| crystal | symmetry | expt. | functional | result |
|---|---|---|---|---|
| Co2B | I4/mcm | net moment 0.54 μB/atom (at a low temperature, by magnetometry, on a single crystal) | DFT (LDA) | magnetic moment 0.47 μB per atom |
| Ca$_4$NPSe | Cmcm | - | optB88-vdW | computed energy band gap 0.83 eV |